We ran r²SCAN on H₆NO₂Sb in No. 65 (remark: doubtful: it includes the strain energy of another functional's geometry) and found that its formation energy is 0.59 eV per atom.

When B19 WIr in Pmma is calculated with r2SCAN+D3(BJ), the formation energy is -0.30 eV per atom.

When AsBr₅CsRb in No. 44 is calculated with SCAN+rVV10, the formation energy is -1.46 eV per atom.

We ran r²SCAN on O₆RuSbZn in No. 102 and found that its formation energy is -1.36 eV per atom.

We ran r²SCAN on As₄PdPt₃Sr₄ in No. 5 and found that its formation energy is -1.15 eV per atom.

When Au2AgCu2In in P-6m2 is calculated with GGA-PBEsol, the formation energy is -0.02 eV per atom.

When Sr2PdZn4Si3 in P-4m2 is calculated with r²SCAN, the formation energy is -0.40 eV per atom.

When BaCu₂GeS₃Se in No. 1 is calculated with r²SCAN, the formation energy is -0.90 eV per atom.

When YIG (Y₃Fe₅O₁₂) in No. 230 is calculated with r2SCANh, the formation energy is -2.65 eV per atom. Measurements on Y3Fe5O12 (Ia-3d) find a formation enthalpy of -4980 kJ/mol, or -2.58 eV/atom (cubic garnet, powder, 298 K, oxide melt drop solution calorimetry).

We ran GAM on Sc5Bi4Se in Immm and found that its formation energy is -0.29 eV per atom.

We ran DFT-LDA on perovskite cadmium metastannate (remark: doubtful: it includes the strain energy of another functional's geometry) and found that its formation energy is -1.72 eV per atom.

When Mo₆TaV₂W₃ in No. 65 is calculated with r²SCAN, the formation energy is -0.07 eV per atom.

We ran r2SCAN+rVV10 on C₂₁H₁₂ClN₃O in No. 2 and found that its formation energy is 0.05 eV per atom.

We ran r2SCAN+rVV10 on BaNi₂O₈Sr₅ in No. 5 and found that its formation energy is -2.49 eV per atom.

When Ag₆Ga₂Y in No. 123 is calculated with r²SCAN, the formation energy is -0.20 eV per atom.

We ran r²SCAN on In₃PdY₄ in No. 123 and found that its formation energy is -0.68 eV per atom.

When AsGa₂In₂NP₂ in No. 25 is calculated with HSE, the formation energy is -0.20 eV per atom.

We ran SevenNet-0 (machine-learned potential) on F₆KRh in No. 148 and found that its formation energy is -1.82 eV per atom.

When PdPt₂Ta in No. 59 is calculated with r²SCAN, the formation energy is -0.72 eV per atom.

When Ag3AuZn3 in Cmmm is calculated with r²SCAN, the formation energy is -0.04 eV per atom.

We ran LAK on cesium nitrate-II and found that its formation energy is -1.10 eV per atom. When it is measured, the formation enthalpy is -506 kJ/mol, or -1.049 eV/atom (298 K).

When CHf₂ in No. 164 is calculated with GGA-PBEsol, the formation energy is -0.68 eV per atom.

We ran r2SCAN+D3 on Sr2ZnSn2OS6 in P-421m and found that its formation energy is -1.43 eV per atom.

When CaPtF6 in P-31c is calculated with r²SCAN, the formation energy is -2.59 eV per atom.